Computed values

In experiments on NiAl (Pm-3m), the formation enthalpy is -133 kJ/mol (at room temperature, by solution calorimetry). Within r²SCAN, NiAl (nickel monoaluminide) (P213, No. 198) is found to have an E_form of -0.64 eV atom⁻¹.

Within r²SCAN+U, Fe4F13 (C2) is found to have a theoretical density of 3.47 g/cm³.

Within PBEsol, Ti3Pt (Pm-3n) is found to have an E_form of -0.68 eV atom⁻¹.

Within r²SCAN+rVV10, Na2PdS2 (Immm, No. 71) is found to have a static dielectric constant of 12.2.

Within PBE, CaMgAu (Pnma) is found to have a modulus of rigidity (G) of 20 GPa and a Young's modulus of 53 GPa.

Within PBE, Mo3Rh (Pm-3n, No. 223) is found to have a net spin moment of 0.00 μ_B/atom.

BaPb3Se4 (Pm-3m, No. 221) was studied in PBE (remark: doubtful), where its ⟨ε∞⟩ equals 14.53 and its static refractive index n(0) averaged over directions equals 3.811.

Within DD-r²SCANH with spin-orbit coupling, Ag2PtCl6 (silver hexachloroplatinate) (R-3, No. 148) is found to have a lowest direct band-to-band transition energy minus band gap in DD-r2SCANH of 0.11 eV.

Within r²SCAN, AsFeSe (Pmn21, No. 31) is found to have a maximum on-site magnetic moment of 1.16 μB, a μ_0M_s of 0.00 T, a Fermi-level spin polarization magnitude of 0.0 % and a FM stabilisation energy against the most favourable competing order of -26 meV per magnetic atom.

Within PBE, B6Cu5Ti4 (Cmmm, No. 65) is found to have an E_form of -0.63 eV atom⁻¹.

Within r²SCAN, O8PaTh3 (P4/mmm, No. 123) is found to have a theoretical density of 10.12 g/cm³, an E_hull (compound itself excluded from the hull) of 10 meV/atom, an atomization energy per atom of 8.00 eV atom⁻¹ and a N(EF) of 0.12 per eV per atom.

ClCs2Na (I41/amd, No. 141) was studied in r²SCAN+rVV10, where its net spin moment equals 0.00 μ_B/atom.

Ag3Ca2Zn14 (R-3m, No. 166) was studied in r²SCAN, where its theoretical density equals 6.94 g/cm³, its E_hull (compound itself excluded from the hull) equals 30 meV/atom, its atomization energy per atom equals 1.93 eV atom⁻¹ and its N(EF) equals 0.31 per eV per atom.

N2S3Y4 (P-3m1, No. 164) was studied in r²SCAN+rVV10, where its net spin moment equals 0.00 μ_B/atom.

TaAs (tantalum arsenide) (I41md, No. 109) was studied in HSE06, intrinsic part, bands filled at 300 K, where its σSH (HSE06) equals -421 ħ/e S/cm and its HSE06 spin Hall conductivity with spin polarization parallel to the spin current equals 136 ħ/e S/cm.

La at the Ba position (La_Ba) (5-fold site) in Al5Ba5Pb (P-6m2, No. 187) (substitution level 1/15) was studied in r²SCAN+rVV10 (remark: doubtful: it includes the strain energy of another functional's geometry), where its energy of substitution equals -0.28 eV.

C3CuTe (P-3m1, No. 164) was studied in r²SCAN+rVV10, where its theoretical density equals 4.62 g/cm³, its E_hull (compound itself excluded from the hull) equals 57 meV/atom, its atomization energy per atom equals 5.92 eV atom⁻¹ and its N(EF) equals 0.43 per eV per atom.

VO (Cm) (transition: Néel) was studied in r²SCAN+U linear response, where its θCW (linear response) equals -1759 K.

Within r²SCAN+rVV10 with independent particles and HSE06's gap, at 589 nm, Br2InK (R-3m, No. 166) is found to have a refractive-index anisotropy Δn at 589 nm (when below the direct energy gap) of 0.016 and an index of refraction at λ = 589 nm (if hν is below the direct bandgap) of 2.03.

Experiment gives InPd (Pm-3m) a formation enthalpy of -122.8 kJ/mol, or -0.6364 eV/atom (powder, 320 K, liquid-tin solution calorimetry). B2 InPd was studied in PBE, where its E_form equals -0.49 eV atom⁻¹.

An ultrathin sheet of Sb3ScSe2Te4 (Pm, No. 6) (number of layers: 1) was studied in rev-vdW-DF2, where its cleavage energy Ecl equals 0.35 J m-2.

Within HSE06@PBE, CaCN2 (R-3m) is found to have a calculated Eg (direct) of 5.608 eV.

CsAs2F7 (C2/m) was studied in r²SCAN, where its E_form equals -2.40 eV atom⁻¹.

As2Ge3Te6 (R-3m, No. 166) was studied in r²SCAN+D4, where its calculated lowest direct bandgap equals 0.32 eV.